Computed values

NaUO3 (space group Pnma) | r²SCAN+U | largest local spin moment inside an integration sphere 0.92 μ_B | splitting between spin-up and spin-down bands averaged over the top 1 eV of filled states 0.000 eV | mean spin-splitting energy over the first 1 eV of the unoccupied bands 0.010 eV | energy of the lowest competing magnetic order relative to the lowest altermagnetic order 1.8 meV per magnetic atom; vs experiment: ordered moment = 0.2 μB (for U, low-temperature neutron powder diffraction)
A15 V₃Ir | GGA-PBEsol | density of states within about 0.2 eV of the Fermi energy 0.660 states/eV per atom
C₇H₃AgN₂O₆ (space group P2₁/c, No. 14) | r²SCAN+rVV10 | G-modulus 9.5 GPa | tensile modulus 25.3 GPa | ν 0.33 | mass density 2.70 g/cm^3 | bulk modulus (K) 20.0 GPa | Ranganathan–Ostoja-Starzewski anisotropy index 10
BaFe₂Nb₂(PO₄)₆ (space group P2₁/c, No. 14) | r²SCAN+U | mass density 3.41 g/cm^3
AlSiP (space group R3m, No. 160) | r²SCAN | static dielectric constant κ 10
AlH3 (space group Cmcm), at 300 K | r²SCAN | 100 × F_cubic/F_harmonic at classical thermal displacements 19 | percentage contribution of four-phonon processes to the scattering of heat-carrying phonons 5 | percentage of κ_lat carried by phonon coherences 1
BaRuO₄ (space group P2₁/c, No. 14) | r²SCAN | rms atomic displacement of barium per Cartesian direction at 298 K 0.112 Å | rms atomic displacement of ruthenium per Cartesian direction at 298 K 0.109 Å | rms atomic displacement of oxygen per Cartesian direction at 298 K 0.155 Å
amorphous Al2O3, Sr on Al's site, mean over sites | r²SCAN (remark: the same calculation in HSE06 failed its lab check; a learned potential made the glass) | acceptor ionization energy (1-/0) 0.35 eV
Cu₂GaAlS₄ (space group I4̄2m, No. 121), holes | r²SCAN + spin-orbit coupling | Seebeck coefficient at 300 K and a carrier concentration of 1e+18 cm⁻³ 565 uV/K | Seebeck coefficient at 300 K and a carrier concentration of 1e+19 cm⁻³ 369 uV/K | Seebeck coefficient at 300 K and a carrier concentration of 1e+20 cm⁻³ 189 uV/K | Seebeck coefficient at 300 K and a carrier concentration of 1e+21 cm⁻³ 72 uV/K
BaRuO₄Br (space group C2/m, No. 12) | r²SCAN | closest Ru–O contact distance 1.71 Å | closest Ba–O contact distance 2.70 Å | closest Ba–Br contact distance 3.18 Å
LaAgSi₂ (space group Cmcm, No. 63) | r²SCAN | lanthanum electric field gradient (Vzz) 0.56 ×10²¹ V/m² | ηQ(La) 0.31 | magnitude of CQ(La) 2.81 MHz | maximum lanthanum nuclear quadrupole resonance (NQR) frequency 0.596 MHz | silver electric field gradient (Vzz) -3.10 ×10²¹ V/m² | ηQ(Ag) 0.42
HfCoNiPt (space group Pmmm, No. 47) | r²SCAN | calculated VBM–CBM gap 0.0 eV